First-principles data

ThCa2Te4 (C2/m) | r2SCAN+rVV10 | mass per unit volume: 5.39 g/cm³ | crystal binding energy relative to isolated atoms: 4.59 eV/atom
Bi2Te3 (R-3m), sheet, 2 layers | DFT (PBE) | CBM depth below vacuum: 4.4 eV [experimental value: Bi2Te3 (R-3m): surface electron affinity 5.2 eV]
NiAs-type ScTe (P63/mmc) | DFT (PBEsol) | min. optical phonon freq. at Γ (imag. as negative): 120.1 1/cm | ab-plane electron-phonon resistivity at 300 K: 57.46 μΩ-cm | phonon-limited electrical resistivity ρ_c at 300 K: 36.05 μΩ-cm | EPC constant λ: 0.378 | 300 K electron mean free path: 4.035 nm
MgCN2 (R-3m) | HSE06 hybrid DFT (remark: without LO-TO splitting) | highest optical phonon frequency at Γ: 2155 1/cm
HgK2SiSe4 (I-42m) | r2SCAN+rVV10 | average volume per atom: 27 A^3/atom
ScAl3N4 (P3m1) | DFT (PBEsol) | unit-cell edge length a: 3.200 Å | lattice parameter c: 10.24 Å | mass per unit volume: 3.327 g/cm³ | mean nearest-neighbour distance: 1.916 Å
HfNiGe (F-43m) | DFT (PBEsol) | CBM effective mass: 0.60 m₀
Nb2Sc6C5 (R-3m) | r2SCAN+rVV10 | spin polarization P of the electric current (P < 0 for minority spin): 0.0 % | rms Fermi velocity: 3.85 10⁵ m/s | ω_p,min over all directions: 0.62 eV | resistivity–MFP product: 20.2 10⁻¹⁶ Ω m² | ρ × λ (best axis): 13.6 10⁻¹⁶ Ω m² | (ρλ)_max (worst axis): 521.7 10⁻¹⁶ Ω m²
Cu3Cs4O4 (I4/mmm) | r2SCAN+rVV10 | maximum local moment m_max: 0.62 μB | saturation magnetization: 0.00 T | FM stabilisation energy against the most favourable competing order: -19 meV per magnetic atom
V16Cr3O18F2 (P-1) | r2SCAN+U | mass per unit volume: 5.25 g/cm³ | E_compound − E_competing phases: 87 meV/atom
Os2ReNb2Ta (P4/mmm), ISPIN = 1 | r2SCAN meta-GGA | E_form: -0.3 eV/atom
alpha-Li3BN2 | r2SCAN meta-GGA | average volume per atom: 9 A^3/atom [experimental value: volume 9.45 Å³/atom (diffraction)]
HfRa2O4 (I4/mmm), start: r²SCAN | G0W0 from r2SCAN | lowest direct QP gap from one-shot GW starting from r2SCAN: 5.24 eV | energy of the minimum direct gap above E_g in r²SCAN-based G₀W₀: 0.20 eV
In3Rh4Sc (Im-3m) | r2SCAN meta-GGA | phonon-limited resistivity at 300 K along the most conductive direction (r2SCAN): 16.99 μΩ-cm | resistivity anisotropy ρ_max/ρ_min (r2SCAN): 1 | ρ_ph(77 K) from Ziman's formula with r2SCAN: 2.90 μΩ-cm | r2SCAN phonon-limited TCR at 300 K: 0.36 % per K | Drude transport lifetime τ_tr at T = 300 K: 26.0 fs | r2SCAN plasma frequency: 3.32 eV
MnLuAsSe (Pmmn) | r2SCAN meta-GGA | maximum local moment m_max: 3.84 μB | saturation magnetization: 0.00 T | FM stabilisation energy against the most favourable competing order: -495 meV per magnetic atom
WVTaC2 (R3m) | r2SCAN meta-GGA (remark: without LO-TO splitting) | highest optical phonon frequency at Γ: 682 1/cm